Table 2. First ionization energy of some elements
Element	IE (kJ/mol)
neptunium	605
nitrogen	1402
iodine	1008
scandium	633
xenon	1170
boron	801